DFT results

Calculations on Sc3Hf2B4C2H2 (space group R-3m) with r2SCAN yield a cell volume per atom of 10.6 Å³/atom.
Calculations on TiSi2-type TiGe2 with optPBE-vdW yield a cell volume per atom of 16.4 Å³/atom. In the lab, it shows a volume of 15.97 Å³/atom (diffraction).
With r2SCAN, we obtain for PtCd8 (space group No. 139) a cell volume per atom of 20.0 Å³/atom.
Calculations on RbCdFeCl5 (space group No. 15) with r2SCAN+U+rVV10 yield a cell volume per atom of 27.7 Å³/atom.